Simulation summary

formula & space group & case & method & remark & result & experimental value \\
\hline
In2PAs & P3m1 & -1.2% biaxial strain in the (0001) plane & SevenNet-0 (machine-learned potential) & without LO-TO splitting & highest-frequency Γ mode without LO–TO splitting 308 cm^-1 & - \\
amorphous Ge28S52Se20 & - & - & r²SCAN+rVV10 & a learned potential made the glass & material density 3.051 g cm⁻³; modulus of elasticity in tension 14.322 GPa; average atomic coordination 2.560; average bond length 2.259 Å; ΔE_form -0.218 eV/atom & - \\
VCo & No. 221 & - & r2SCAN & - & net magnetization 1.0 Bohr magnetons per atom & - \\
Fe10AlB3 & No. 225 & - & r2SCAN & - & K_0 187 GPa & - \\
HgC12N6H8Br2 & No. 2 & - & r²SCAN+rVV10 & - & energy above the hull (EAH) 337 meV per atom; E_coh 4.87 eV/atom; D_calc 2.81 g cm⁻³; spin-orbit-corrected formation energy per atom 0.083 eV/atom & - \\
AuCu3 & No. 129 & - & PBEsol & - & frequency of the lowest Γ-point optical mode (negative values denote imaginary frequencies) 61.33 cm^-1; 589 nm reflectivity 69.56 %; imaginary refractive index (589 nm) 3.440; imaginary refractive index (193 nm) 1.522 & - \\
MgCdPo2 & No. 160 & - & r²SCAN+rVV10 & - & density of states at the Fermi level with spin-orbit coupling 0.008 per eV per atom & - \\
Ca2GaNbO6 & No. 12 & - & r²SCAN shifted to the HSE06 gap & - & E_onset (direct absorption, α = 1/μm) 5.38 eV; calculated optical absorption onset relative to E_g 0.32 eV; E_onset (direct absorption, α = 10/μm) 5.55 eV; direct contribution to the absorption coefficient at 589 nm 0.00 per μm; ideal solar cell efficiency for a 0.5 μm thick absorber with direct absorption only 0.0 % & - \\
V2CrGa & Ama2 & - & r²SCAN+SOC & - & MAE/V 0.14 MJ/m³; magnetocrystalline energy 0.016 meV per magnetic atom; μ₀M_spin 0.11 T & - \\
Ta3P5 & Cmcm & -1.5% biaxial strain in the (010) plane & r2SCAN & - & frequency of the lowest Γ-point optical mode (negative values denote imaginary frequencies) 36.37 cm^-1 & - \\
ZrCo2Ga3 & Cmcm & - & r2SCAN & - & formation enthalpy -0.3 eV/atom & - \\
MgBe2S3 & No. 9 & T/K = 300 & r2SCAN & - & cubic force at classical thermal amplitudes (% of harmonic) 17; percentage contribution of four-phonon processes to the scattering of heat-carrying phonons 4; percentage of lattice thermal conductivity from wave-like tunnelling 1 & - \\
YCoC2 & No. 38 & - & r2SCAN & - & ε_1 at 633 nm 5.1; Im(ε) at 633 nm 12 & - \\
Ir2Co3 & No. 139 & - & PBEsol & - & net magnetization 0.9 Bohr magnetons per atom & - \\
Al5C3N & No. 194 & antisite nitrogen on the aluminum sublattice, Wyckoff position 4f (1/3, 2/3, 0.05), most favorable growth conditions for the defect & r²SCAN with HSE06 band edges & further charges may be stable & defect formation energy with E_F halfway between the VBM and CBM 5.74 eV & - \\
MgZnO2 & C2/m & at 8 GPa & rigid-ion Morse (force field) & - & volume per atom 9 Å³/atom & - \\
Zr2TiN4 & No. 62 & - & PET-MAD, harmonic, on a structure that the potential relaxed and DFT didn't & - & wavenumber of the lowest-lying q = 0 optical phonon computed with an ML potential (negative for an unstable mode) 59 cm^-1; highest Γ-point phonon frequency without LO-TO splitting (machine-learning potential) 730 cm^-1; lowest vibrational wavenumber among modes that double the unit cell (machine-learned force field, negative when imaginary) 44 cm^-1; largest imaginary phonon frequency from a machine-learning potential (given as negative, 0 if none) 0 cm^-1; highest phonon frequency from a machine-learned interatomic potential 732 cm^-1; average vibrational frequency calculated with a machine-learned force field 387 cm^-1 & - \\
MgPtNiZn & No. 119 & - & PBEsol & - & formation enthalpy -0.5 eV/atom & - \\
Li3Sc3USe8 & No. 166 & - & r²SCAN shifted to the HSE06 gap & - & calculated optical absorption onset relative to E_g 0.01 eV; E_onset (direct absorption, α = 10/μm) 2.02 eV; ideal solar cell efficiency for a 0.5 μm thick absorber with direct absorption only 25.5 % & - \\
amorphous Sb50As17Se33 & - & - & r²SCAN+rVV10 & a learned potential made the glass & constant-volume specific heat (harmonic approximation, 500 K) 0.247 J g⁻¹ K⁻¹; constant-volume specific heat (harmonic approximation, 600 K) 0.248 J g⁻¹ K⁻¹ & - \\
ZnTaO3F & No. 2 & hole transport & r²SCAN+SOC & - & thermoelectric power at 300 K and a carrier density of 1e+18 cm⁻³ 689 uV/K; thermoelectric power at 300 K and a carrier density of 1e+19 cm⁻³ 491 uV/K; thermoelectric power at 300 K and a carrier density of 1e+20 cm⁻³ 298 uV/K; thermoelectric power at 300 K and a carrier density of 1e+21 cm⁻³ 132 uV/K & - \\
1T-PdSe2 & P-3m1 & - & AM05 & - & volume per atom 20 Å³/atom & PdSe2 (Pbca): volume = 21.20 Å³/atom (diffraction) \\
amorphous Al95La5 oxide & - & - & r²SCAN+rVV10 & a learned potential made the glass & material density 3.40 g cm⁻³ & - \\
BaCo2Ga5 & Immm & - & r2SCAN & - & shear modulus 42.0 GPa; modulus of elasticity in tension 102 GPa; Poisson's ratio σ 0.22; D_calc 6.73 g cm⁻³; hydrostatic bulk modulus 56.8 GPa; universal anisotropy index (5G_V/G_R + K_V/K_R − 6) 0.65 & - \\
Ti6CoNi2 & No. 38 & - & r2SCAN & - & ρλ along the worst axis 25.8 ×10⁻¹⁶ Ω m² & - \\
Y2TiPt3Si4 & No. 115 & - & r2SCAN & - & formation enthalpy -1.1 eV/atom & - \\
Pd3Zn2Al & P-3m1 & - & r2SCAN & - & ρλ along the worst axis 8.64 ×10⁻¹⁶ Ω m² & - \\
LaPtAg & Cmcm & - & r2SCAN & - & PDOS(E_F) of lanthanum 5d orbitals per eV per atom of La 0.77; PDOS(E_F) of lanthanum 4f orbitals per eV per atom of La 0.083; PDOS(E_F) of platinum 5d orbitals per eV per atom of Pt 0.15; PDOS(E_F) of silver 4d orbitals per eV per atom of Ag 0.023 & - \\
La2Br4ICl & No. 38 & - & r2SCAN & - & frequency of the lowest Γ-point optical mode (negative values denote imaginary frequencies) 49.22 cm^-1; mean clamped-ion dielectric constant 3.934; mean long-wavelength refractive index 1.984 & - \\
MgHg7Te8 & No. 216 & - & r²SCAN+rVV10 & - & D_calc 7.35 g cm⁻³; decomposition energy (negative if stable) 7 meV per atom; E_coh 1.95 eV/atom; density of states at the Fermi level 0.00 per eV per atom & - \\
Ba4Mg3Cd & No. 123 & - & PET-OMAD-S (machine-learned potential) & - & Hill shear modulus 11.03 GPa; VRH-averaged elastic modulus E 27.52 GPa; elastic modulus C11 26.45 GPa; elastic modulus C12 14.48 GPa; elastic modulus C13 14.34 GPa; elastic modulus C33 24.63 GPa & - \\
Sr2RuC18H18Br6 & No. 147 & - & r²SCAN+rVV10 & - & calculated electronic band gap 1.4 eV & - \\